According to PBEsol, B<sub>2</sub>AsP (P-4m2) has an average linear CTE at 300 K of 3.426 ppm/°C, a macroscopic Grüneisen parameter at 300 K of 0.755, an isobaric heat capacity at 300 K of 63.92 J/(mol K) and an entropy at 298.15 K of 51.24 J/(mol K).
According to r²SCAN+rVV10, SrCaSb4 (Pm) has an energy above hull (E<sub>hull</sub>) of 3 meV atom⁻¹, a cohesive energy of the solid of 3.33 eV per atom, a density of states at the Fermi energy of 0.13 per eV per atom, a band-structure Sommerfeld coefficient γ<sub>band</sub> of 1.86 mJ/(mol K²), a ρ of 5.61 g/cm³ and a heat of formation with spin-orbit effects included of -0.773 eV per atom.
At the PBEsol, harmonic level, cubic SrVO3 (Pm-3m) shows an edge ratio ν<sub>high</sub>/ν<sub>low</sub> of the lowest-frequency vibrational band gap calculated with PBEsol (1 if no gap opens) of 1, a ZPE (PBEsol) of 63.0 meV atom⁻¹, a phonon entropy at 298 K calculated with the PBEsol functional of 98.0 J/(mol K) and a ρc_v (PBEsol, harmonic, 298 K) of 2.937 MJ/(m³·K).
According to PBEsol+DMFT, the Zr-Ti-Pd compound ZrTiPd (I4mm) has a Sommerfeld coefficient of 8.901 mJ/(mol K²).
At the r²SCAN level, La3NiAg (C2/m) shows an energy above hull (E<sub>hull</sub>) of 39 meV atom⁻¹, a cohesive energy of the solid of 4.06 eV per atom, a density of states at the Fermi energy of 0.99 per eV per atom, a band-structure Sommerfeld coefficient γ<sub>band</sub> of 11.70 mJ/(mol K²) and a ρ of 7.00 g/cm³.
According to PBEsol+DMFT, MoP (molybdenum monophosphide) (P-6m2) (under biaxial strain of +1% in the (0001) plane) has a Sommerfeld coefficient of 2.144 mJ/(mol K²). Measurements on MoP (P-6m2) find a Sommerfeld coefficient of 2.38 mJ/(mol K²) (from the heat capacity, on a single crystal).
At the r²SCAN+rVV10 level, Cu<sub>2</sub>InGaTe<sub>2</sub>Se<sub>2</sub> (C2) shows a Cv (T = 50 K) of 80.0 J/(mol K), a Cv (T = 100 K) of 144.0 J/(mol K), a Cv (T = 200 K) of 182.4 J/(mol K), a Cv (T = 298 K) of 191.2 J/(mol K), a Cv (T = 600 K) of 197.6 J/(mol K) and a Cv (T = 1000 K) of 198.4 J/(mol K).
According to r²SCAN, hexagonal potassium germanium fluoride (K2GeF6) (P6<sub>3</sub>mc) has a vibrational entropy at 50 K of 30.6 J/(mol K), a vibrational entropy at 100 K of 86.4 J/(mol K), a vibrational entropy at 200 K of 179.1 J/(mol K), a vibrational entropy at 298 K of 249.3 J/(mol K), a vibrational entropy at 600 K of 391.5 J/(mol K) and a vibrational entropy at 1000 K of 502.2 J/(mol K).
According to r²SCAN, harmonic, at constant volume, B3 magnesium monoxide (MgO) has an isochoric heat capacity at 298 K from r2SCAN harmonic lattice dynamics of 36.0 J/(mol K). In experiments on MgO (periclase, Fm-3m), the heat capacity is 37.2 J/(mol K) (298 K).
At the PBEsol+DMFT level, HfTi<sub>2</sub>N<sub>2</sub> (hafnium titanium nitride) (Immm) (at 5 gigapascals) shows a Sommerfeld coefficient of 5.765 mJ/(mol K²).
According to r²SCAN, BaCaP<sub>4</sub>O<sub>12</sub> (P2<sub>1</sub>/c) has a Cv (T = 50 K) of 58 J/(mol K), a Cv (T = 100 K) of 128 J/(mol K), a Cv (T = 200 K) of 227 J/(mol K), a Cv (T = 298 K) of 288 J/(mol K), a Cv (T = 600 K) of 382 J/(mol K) and a Cv (T = 1000 K) of 421 J/(mol K).
According to r²SCAN, Au<sub>3</sub>In with 2/6 of the In sublattice occupied by Ga has a ΔV/V on formation from the elements of -5.30 %, an energy of formation ΔE<sub>f</sub> of -0.111 eV/atom and an E(compound) − E(competing phases) of 0.021 eV/atom.
According to r²SCAN, harmonic, at constant volume, the Au-Cd compound Au<sub>3</sub>Cd (Pm-3m) has an isochoric heat capacity at 298 K from r2SCAN harmonic lattice dynamics of 98.4 J/(mol K).
According to PBEsol+DMFT, the (100) face of Ta<sub>2</sub>NbGe<sub>2</sub> (tantalum niobium germanide) (P4/mbm) (10.2-Å-thick slab) has a Sommerfeld coefficient of 6.550 mJ/(mol K²).
According to r²SCAN+U, CuMnOsO6 (P-31c) has an energy above hull (E<sub>hull</sub>) of 70 meV atom⁻¹, a density of states at the Fermi energy of 0.35 per eV per atom, a band-structure Sommerfeld coefficient γ<sub>band</sub> of 7.38 mJ/(mol K²), a ρ of 7.33 g/cm³ and a heat of formation with spin-orbit effects included of -1.267 eV per atom.
According to r²SCAN, CaGeIrO6 (P-31c) has a vibrational entropy at 50 K of 9.9 J/(mol K), a vibrational entropy at 100 K of 36.9 J/(mol K), a vibrational entropy at 200 K of 100.8 J/(mol K), a vibrational entropy at 298 K of 159.3 J/(mol K), a vibrational entropy at 600 K of 290.7 J/(mol K) and a vibrational entropy at 1000 K of 398.7 J/(mol K).